DFT results

Ge2S3H2 (space group R-3, #148)
functional: HSE06+D3
volume: 21.8 Å³ per atom

gamma-Ba4Ta2O9 (space group P6_3/m, #176)
functional: SCAN
volume: 17.6 Å³ per atom
expt.: volume = 17.83 Å³/atom (diffraction)

Fe2AlCl8 (space group C2/m)
functional: r²SCAN+U+rVV10
volume: 24.9 Å³ per atom

LiFeGaF6 (space group P4_2nm, #102)
functional: r²SCAN+U
volume: 11.0 Å³ per atom

CaZn2P2 (space group P-3m1)
functional: vdW-DF2
volume: 20.8 Å³ per atom
expt.: volume = 19.31 Å³/atom (diffraction)

NaSi2N3 (space group P6_1, #169)
functional: r²SCAN
volume: 10.4 Å³ per atom
expt.: NaSi2N3 (Cmc21): volume = 10.59 Å³/atom (293 K, diffraction)

CuAu-ordered CuInS2 (space group P-4m2), -0.5% biaxial strain in the (001) plane
functional: HISS
volume: 21.2 Å³ per atom
expt.: unstrained CuInS2 (I-42d): volume = 21.04 Å³/atom (diffraction)

ordered Si0.5Ge0.1Sn0.4 (space group R3m, #160), -0.5% biaxial strain in the (10-10) plane
functional: PET-MAD-S 1.6 (machine-learned potential)
volume: 25.9 Å³ per atom

YPdAu4 (space group F-43m, #216)
functional: r²SCAN
volume: 19.1 Å³ per atom

InAl3N4 (space group Pmn21)
functional: HSE06
volume: 11.5 Å³ per atom

Ti2Ir5AlB2 (space group P4/mbm, #127)
functional: r²SCAN
volume: 12.8 Å³ per atom

LuInV2O8 (space group I-4m2)
functional: HISS
volume: 12.3 Å³ per atom

Ba2YGeTe5 (space group Cmc2_1, #36)
functional: r²SCAN+rVV10
volume: 35.7 Å³ per atom

Co5Al3 (space group P3m1, #156)
functional: r²SCAN
remark: doubtful
volume: 12.1 Å³ per atom

Na3Ca2MoO6 (space group C2/m, #12)
functional: r²SCAN+U
volume: 12.6 Å³ per atom

C10H12As2O4 (space group P-1, #2)
functional: r²SCAN+D3(BJ)
volume: 10.7 Å³ per atom

Sn4Se5S3 (space group Cm)
functional: rev-vdW-DF2
volume: 25.7 Å³ per atom

Gd2BiO2 (space group I4/mmm, #139), -1% biaxial strain in the (001) plane
functional: PBEsol
volume: 19.9 Å³ per atom

Ta5NbC3 (space group Cm, #8)
functional: PBEsol
volume: 13.6 Å³ per atom

CdZn4Se2Te3 (space group R3m, #160)
functional: PBEsol
volume: 26.8 Å³ per atom

Cs2AuSb (space group Cmcm, #63)
functional: rMS-RPBEl
volume: 46.8 Å³ per atom

CsLuTe3O8 (space group R-3, #148)
functional: r²SCAN
volume: 17.2 Å³ per atom

CmPt2 (space group Fd-3m, #227)
functional: r²SCAN
volume: 19.1 Å³ per atom

KSn2VBr8 (space group P-1)
functional: r²SCAN+U+rVV10
volume: 31.6 Å³ per atom